First-principles data

| Compound | Symmetry | Case | Method | Remark | Result | experiment |
|---|---|---|---|---|---|---|
| TlRaIO6 | P312, no. 149 | evaluated at temperature T = 600 K | r2SCAN | - | phononic part of the thermal conductivity for heat flow along the crystallographic a axis 1.1 W m⁻¹ K⁻¹; lattice thermal conductivity along the b axis 1.1 W m⁻¹ K⁻¹; lattice thermal conductivity κl in the c direction 0.89 W m⁻¹ K⁻¹ | - |
| (1 1 2)-oriented BeAl2GeN4 surface | I-42m, no. 121 | - | r2SCAN | may be polar | E_surf 3.16 J/m² | - |
| Ag2CdSiS4 | Pmn2_1, no. 31 | v_{Ag} | HSE06 | further charges may be stable | (1+/1-) thermodynamic transition level above the valence band edge 0.04 eV; (1+/1-) thermodynamic transition level below the conduction band edge 2.16 eV | - |
| At | Cmce, no. 64 | nanosheet, 1-layer slab | PET-MAD-S 1.6+D3(BJ) (machine-learned potential) | - | cleaving energy 0.27 J/m² | - |
| SbB2O4F | P3_2, no. 145 | - | r2SCAN | - | electron effective mass mn* (density of states) 6.9 m_e; 300 K effective density of conduction-band states NC 4.6e+20 cm^-3; energy separation to the next conduction band 0.17 eV; effective mass of holes 2.3 m_e; m*_DOS,h 4.3 m_e; Nv at 300 K 2.3e+20 cm^-3 | - |
| C40 NbSi2 | P6222 | - | LDA | - | cell volume per atom 14.3 Å³/atom | volume 14.60 Å³/atom (diffraction) |
| Hf(SO4)2·4H2O | Fddd, no. 70 | - | HSE06 | - | theoretical smallest direct band-gap energy Eg,dir 6.68 eV; theoretical SOC-corrected band gap 6.65 eV; theoretical smallest direct gap including spin–orbit coupling (SOC) 6.68 eV | - |
| Ba4SbPO | I4mm, no. 107 | - | r2SCAN | - | refractive index for light polarized perpendicular to the c axis 2.766; nc 2.716 | - |
| Mo2SnP | Pmn2_1, no. 31 | - | r2SCAN+SOC | - | ΔEf -0.15 eV atom⁻¹ | - |
| BaLaBiNiO6 | P1, no. 1 | evaluated at temperature T = 300 K | r2SCAN+U | - | phononic part of the thermal conductivity for heat flow along the crystallographic a axis 2.9 W m⁻¹ K⁻¹; lattice thermal conductivity along the b axis 2.8 W m⁻¹ K⁻¹; lattice thermal conductivity κl in the c direction 3.1 W m⁻¹ K⁻¹ | - |
| V4MnCrAl2 | P-4m2, no. 115 | m/n superlattice, m = 1, n = 1 | SCAN | doubtful: it includes the strain energy of another functional's geometry | ΔEf -0.15 eV atom⁻¹ | - |
| TaFe2Ni2Zn | P-4m2, no. 115 | m/n superlattice, m = 2, n = 2 | HSE06 | doubtful: it includes the strain energy of another functional's geometry | ΔEf 0.03 eV atom⁻¹ | - |
| Ta2Mo | I4/mmm, no. 139 | - | r2SCAN | - | bulk modulus B 223 GPa | - |
| ZrAuZn | P-62m | - | r2SCAN | - | ΔEf -0.53 eV atom⁻¹ | - |
| (11-20)-oriented ordered Ba0.75Sr0.25 surface | P-6m2, no. 187 | film 6.4 angstroms in thickness | HSE06 | - | electron work function 2.36 eV | - |
| Mg6Ag5Tl | P4/mmm, no. 123 | spin-orbit: if heavy | Ziman's formula (on r2SCAN's electron-phonon coupling, with PBEsol's spin-orbit correction) | - | phonon-limited TCR at 300 K (r2SCAN, including any SOC correction) 0.349 % per K | - |
| Tl6Br3ClF2 | C2/m | - | r2SCAN + SOC | - | valence-band spin splitting 0.00 meV; linear-in-k valence-band spin-splitting parameter 0.00 eV Å; conduction-band spin splitting 0.00 meV; conduction-band spin-splitting coefficient α 0.00 eV Å | - |
| rock-salt PbTe | Fm-3m | Pb vacancy, in the growth that favours it most | r2SCAN+rVV10 with HSE06 band edges | further charges may be stable | energy of defect formation with the Fermi level at the gap centre 0.07 eV | - |
| Hg6S5Se | P31m | - | Stillinger-Weber (force field) | - | lowest q = 0 optical phonon frequency ν_opt (minus sign if imaginary) 52.97 1/cm | - |
| Ni2B on AlGaN2(000-1) | - | - | r2SCAN with HSE06 band edges | this method failed its lab check | n-type Schottky barrier height 1.67 eV; p-type Schottky barrier height 2.52 eV | - |
| Pb3Bi2Se6 | R-3m, no. 166 | - | r2SCAN+rVV10 shifted to the HSE06 gap | - | theoretical offset of the absorption onset above the band gap 0.32 eV; optical absorption edge at 10 μm⁻¹ (direct transitions only) 1.81 eV; coefficient of direct absorption for 589 nm light 24 per μm; maximum theoretical PV efficiency for a 0.5-micrometer-thick absorber (direct absorption only) 23.0 % | - |
| MnCo | Pmma, no. 51 | (001) biaxial strain, ε∥ = +1%, ε⊥ = 0 | PET-OMat-S (machine-learned potential) | - | energy difference ΔE with respect to the unstrained lattice 2.870 meV/atom; average in-plane stress (tensile positive) 4.545 GPa | - |
| Mg2NiZn2 | Ibam, no. 72 | - | r2SCAN | - | position of the reflectivity dip 460 nm; reflectance at the dip 66 % | - |
| C2H7NS | Cc | - | r2SCAN+rVV10 | - | crystallographic density Dx 1.25 g/cc; E_hull (compound itself excluded from the hull) 78 meV/atom; cohesive energy 3.80 eV atom⁻¹ | - |